{"compound": "monoclinic Cu2SiS3", "system": "+3.6% [001] uniaxial strain, lateral dimensions fixed", "method": "PBEsol", "lowest q = 0 optical phonon frequency ν_opt (minus sign if imaginary) [cm^-1]": 71.93}
{"compound": "CaNiGe3", "space_group": "I4mm", "method": "r2SCAN", "EFG tensor eigenvalue Vzz for Ca [×10²¹ V/m²]": 0.71, "ηQ(Ca)": 0.00, "Ca quadrupolar coupling constant CQ (absolute value) [MHz]": 0.701, "highest ν_NQR(Ca) [MHz]": 0.150, "EFG tensor eigenvalue Vzz for Ni [×10²¹ V/m²]": -2.14, "ηQ(Ni)": 0.00}
{"compound": "Cd3TeS2", "space_group": "Fdd2", "method": "r2SCAN+rVV10", "conduction-band effective mass [m0]": 0.13}
{"compound": "ZrPdAs", "space_group": "Pmmn", "method": "r2SCAN", "B0 [GPa]": 156}
{"compound": "quaternary Heusler MnFeCoGa", "space_group": "F-43m", "expt.": "saturation moment per atom = 0.8 μB (5 K, SQUID magnetometry)", "method": "r2SCAN", "remark": "the magnetic order is undecided", "net spin moment [μ_B/atom]": 0.00}
{"compound": "Ca3Al2O6", "space_group": "I4/mmm", "system": "missing calcium atom (v_Ca), Wyckoff site 4e at 0, 0, 0.18, growth conditions giving the lowest defect formation energy", "method": "r2SCAN with HSE06 band edges", "remark": "further charges may be stable", "defect formation energy at mid-gap [eV]": 0.06}
{"compound": "niobium monosulfide/6H-SiC(0001) metal-semiconductor junction", "method": "r2SCAN", "interfacial energy [J/m2]": 1.54}
{"compound": "platinum diarsenide (100) covered by yttrium sesquicarbide (100)", "method": "r2SCAN+rVV10", "shortest interatomic distance across the interface [Å]": 2.76, "interface dipole potential step ΔV [eV]": -2.33}
{"compound": "delafossite CuScO2", "space_group": "R-3m", "expt.": "optical gap = 3.88 eV (3-layer polytype, powder, UV-vis absorption spectra)", "method": "r2SCAN", "calculated energy band gap [eV]": 2.47}
{"compound": "C4H2N10O7", "space_group": "Pc", "system": "at 3 GPa", "expt.": "C4H2N10O7 (Pc) at ambient pressure: volume = 10.80 Å³/atom (173 K, diffraction)", "method": "PET-OMAD-S+D3(BJ) (machine-learned potential)", "average volume per atom [Å^3/atom]": 9.4}
{"compound": "Ag2GaBSe4", "space_group": "I-4", "method": "HSE06", "calculated energy band gap [eV]": 1.92}
{"compound": "NiTiSnS3", "space_group": "P21/m", "method": "r2SCAN", "11 component of the elastic stiffness tensor in Voigt notation [GPa]": 27.9, "12 component of the elastic stiffness tensor in Voigt notation [GPa]": 17.0, "13 component of the elastic stiffness tensor in Voigt notation [GPa]": 28.5, "22 component of the elastic stiffness tensor in Voigt notation [GPa]": 128, "23 component of the elastic stiffness tensor in Voigt notation [GPa]": 30.9, "33 component of the elastic stiffness tensor in Voigt notation [GPa]": 79.9}
{"compound": "InRuSbO6", "space_group": "P42nm", "method": "r2SCAN", "Sb 5s orbital occupancy per atom": 0.8, "occupied Sb 5s band centre relative to the VBM [eV]": -9.19, "Sb 5p orbital occupancy per atom": 1.1, "occupied Sb 5p band centre relative to the VBM [eV]": -5.92, "O 2p orbital occupancy per atom": 4.9, "occupied O 2p band centre relative to the VBM [eV]": -3.88}
{"compound": "P4/nmm LaCuOSe(102) on P-62m SrAs(10-10)", "method": "r2SCAN+rVV10", "interfacial work of separation [J/m2]": 1.02, "shortest interatomic distance across the interface [Å]": 2.38, "interface dipole potential step ΔV [eV]": 0.46}
{"compound": "Zr5Zn4Si4", "space_group": "I4/m", "method": "r2SCAN", "volume-normalised absorption cross-section of a small spherical particle in water over 400–700 nm [μm²/μm³]": 11, "volume-normalised absorption cross-section of a small spherical particle in water over 700–1350 nm [μm²/μm³]": 5.1}
{"compound": "Ba3ZrOs2O9", "space_group": "P63/mmc", "method": "r2SCAN", "net spin moment [μ_B/atom]": 0.00}
{"compound": "Ca4Bi6O13", "space_group": "Amm2", "method": "r2SCAN", "max. phonon frequency [cm^-1]": 733, "highest zone-centre LO frequency [cm^-1]": 715, "first moment of the normalized phonon density of states [cm^-1]": 266, "Debye temperature from the first moment of the phonon density of states [K]": 511, "largest gap in the vibrational density of states (VDOS) [cm^-1]": 36, "zero-point energy (ZPE) [meV atom⁻¹]": 49.5}
{"compound": "Sr4P3", "space_group": "I-43d", "method": "r2SCAN+rVV10", "imaginary part of the dielectric constant due to interband transitions at 0.5 eV": 22, "imaginary part of the dielectric constant due to interband transitions at 0.75 eV": 10, "imaginary part of the dielectric constant due to interband transitions at 1 eV": 7.0, "imaginary part of the dielectric constant due to interband transitions at 1.25 eV": 2.8, "imaginary part of the dielectric constant due to interband transitions at 1.5 eV": 0.66, "imaginary part of the dielectric constant due to interband transitions at 2 eV": 0.23}
{"compound": "rock-salt GaTe", "space_group": "Fm-3m", "system": "(100) slab", "method": "r2SCAN+rVV10", "E_surf [J/m2]": 0.39}
{"compound": "LiLuPdGe", "space_group": "F-43m", "method": "PBEsol", "remark": "doubtful", "⟨ε∞⟩": 22.34, "isotropically averaged refractive index n(λ → ∞)": 4.727}
{"compound": "amorphous LaAlO3", "system": "silver in an interstitial position (Ag_i)", "method": "HSE06", "remark": "this method missed its lab check; a learned potential made the glass", "SD of vertical charge transition level from E_VBM across defect sites (q: +2 → +1) [eV]": 0.43, "SD of vertical charge transition level from E_VBM across defect sites (q: 0 → +1) [eV]": 0.35, "SD of vertical charge transition level from E_VBM across defect sites (q: 0 → -1) [eV]": 0.34, "SD of vertical charge transition level from E_VBM across defect sites (q: -1 → 0) [eV]": 0.16}
{"compound": "Rb2Cu2USe4", "space_group": "C2/m", "method": "HSE06", "calculated lowest direct bandgap [eV]": 1.73}
{"compound": "orthorhombic BaTiO3", "system": "missing oxygen atom (v_O), Wyckoff position 4e at (0.5, 0.24, 0.27)", "method": "r2SCAN with HSE06 band edges", "remark": "further charges may be stable; By its imaginary polar vibration the perfect crystal would distort at 0 K, and these numbers are for the undistorted form", "ZPL energy for hole capture by the +1 charge state [eV]": 3.54}
{"compound": "SnSe", "space_group": "I4/m", "method": "PBEsol", "highest phonon frequency at q = 0 for the cell used in the calculation [cm^-1]": 195.9}
{"compound": "AgZnAl2", "space_group": "R-3m", "method": "r2SCAN", "real part of the dielectric constant at a wavelength of 633 nm": -18, "optical dielectric constant (imaginary part, 633 nm)": 25}
{"compound": "Rb2NiI5", "space_group": "I4mm", "method": "r2SCAN+U+rVV10", "on-site magnetic moment m_Ni [μB]": 1.30}
{"compound": "Y2NiRh3", "space_group": "R-3m", "method": "r2SCAN", "orbital-resolved DOS at EF for Y 4d (eV⁻¹ per Y atom)": 0.45, "orbital-resolved DOS at EF for Ni 3d (eV⁻¹ per Ni atom)": 0.81, "orbital-resolved DOS at EF for Rh 4d (eV⁻¹ per Rh atom)": 0.58}
{"compound": "K3SnSe3", "space_group": "P21/c", "method": "r2SCAN+rVV10", "dE_g/dP [meV/GPa]": 60.4, "calculated bandgap volume deformation potential αV [eV]": -1.22, "calculated direct-gap volume deformation potential aV [eV]": -1.30, "bulk modulus of elasticity [GPa]": 20.3}
{"compound": "RbK3(TeO3)2", "space_group": "P-3", "method": "r2SCAN", "calculated lowest direct bandgap [eV]": 4.08, "calculated band gap including spin-orbit coupling [eV]": 3.88}
{"compound": "CdHPO3", "space_group": "R-3", "system": "at T = 600 K", "method": "r2SCAN", "phonon frequency below which 50% of the heat is carried [cm^-1]": 39, "phonon frequency below which 90% of the heat is carried [cm^-1]": 96}
{"compound": "Sc3CoAl5", "space_group": "Amm2", "method": "r2SCAN", "Bader partial charge averaged over Sc sites [e]": 1.40, "Bader partial charge averaged over Co sites [e]": -3.71, "Bader partial charge averaged over Al sites [e]": -0.10}
{"compound": "Co3PtN", "space_group": "Pm-3m", "method": "MACE-MPA-0 (machine-learned potential)", "polycrystalline longitudinal sound velocity [km/s]": 5.652, "speed of sound (shear waves, polycrystal) [km/s]": 2.975, "Debye temperature ΘD from the average sound velocity [K]": 450.3}